{"compound": "Zr4GeP", "space_group": "P4/mcc", "method": "r2SCAN", "states at the Fermi level [per eV per atom]": 0.34}
{"compound": "In4Sb", "space_group": "P-3m1", "method": "r2SCAN", "energy of formation [eV/atom]": 0.07}
{"compound": "tetragonal perovskite SrZrO3", "method": "SevenNet-l3i5 (machine-learned potential)", "volume [Å³/atom]": 14.4, "lab value": "SrZrO3 (Pnma): volume = 13.79 Å³/atom (diffraction)"}
{"compound": "MoP (10-10) on a MgSe2 (100) substrate", "method": "r2SCAN+rVV10", "remark": "this method failed a lab check: work of separation", "work of separation [J/m²]": 0.67}
{"compound": "Mg2Pt9Au", "space_group": "P4/mmm", "method": "r2SCAN", "permittivity at 633 nm (ε1)": -15, "permittivity at 633 nm (ε2)": 20}
{"compound": "DyCl3", "space_group": "Cmcm", "method": "r2SCAN+rVV10", "mean phonon frequency (Dy) [cm-1]": 108, "mean phonon frequency (Cl) [cm-1]": 193}
{"compound": "ErS on a Si (100) substrate", "method": "r2SCAN", "interface energy [J/m²]": 0.70}
{"compound": "NbVNi4", "space_group": "Cmmm", "method": "HSE06", "volume [Å³/atom]": 12.1}
{"compound": "ScTi3", "space_group": "Pmmn", "method": "r2SCAN", "largest spin moment within a sphere [μB]": 0.56}
{"compound": "ordered Ta0.75Nb0.25As", "space_group": "C2", "method": "r2SCAN+SOC", "volume [Å³/atom]": 17.4}
{"compound": "LaTiGe3", "space_group": "P63/mmc", "system": "n-type conduction", "method": "r2SCAN + spin-orbit coupling", "remark": "The undoped crystal's own electrons and holes change the coefficient by 10 μV/K or more up to 10²¹ per cm³ at 300 K, up to 10²¹ at 600 K and up to 10²¹ at 900 K, and the second set's often at heavier doping and lower temperature too. Those values hang on the overlap, and on giving electrons and holes the same relaxation time. HSE06 gives these bands no gap", "Seebeck coefficient at 300 K (doping 1e+18 per cm³) [μV/K]": -6, "Seebeck coefficient at 300 K (doping 1e+19 per cm³) [μV/K]": -6, "Seebeck coefficient at 300 K (doping 1e+20 per cm³) [μV/K]": -7, "Seebeck coefficient at 300 K (doping 1e+21 per cm³) [μV/K]": -11}
{"compound": "SrZnO2", "space_group": "P4/mmm", "method": "AM05", "computed band gap [eV]": 0.00, "lab value": "SrZnO2 (Pnma): band gap = 3.95 eV (nanostructure, optical absorption edge)"}